Computed values

| formula | space group | system | functional | remark | result | experimental value |
|---|---|---|---|---|---|---|
| K2TiHF7 | P21/m | electrons | HSE06 with spin–orbit coupling | The electrons are so heavy that they may hop rather than move in bands, which the calculation assumes | thermoelectric power at 600 K and a carrier density of 1e+18 cm⁻³ -929 μV/K; thermoelectric power at 600 K and a carrier density of 1e+19 cm⁻³ -731 μV/K; thermoelectric power at 600 K and a carrier density of 1e+20 cm⁻³ -532 μV/K; thermoelectric power at 600 K and a carrier density of 1e+21 cm⁻³ -333 μV/K | - |
| tetragonal Sn2AuPt9 | P4/mmm | biaxial ε_∥ = +2%, (001) plane | HSE06 | doubtful | strain energy 4.973 meV atom⁻¹ | - |
| π-GdBO3 | C2/c | - | r2SCAN | - | bulk modulus B_0 171 GPa | GdBO3 (monoclinic pseudo-vaterite, C2/c): bulk modulus = 170 GPa (nanostructure, 300 K, synchrotron powder XRD in diamond anvil cell) |
| α-SnS | Pnma | (100) in-plane biaxial strain of +3%, no out-of-plane cell relaxation | DD-RSH-CAM | doubtful: the result may owe much to the strain of another method's geometry | computed energy band gap 1.8 eV | unstrained SnS (alpha-SnS, orthorhombic Pnma): band gap = 1.05 eV |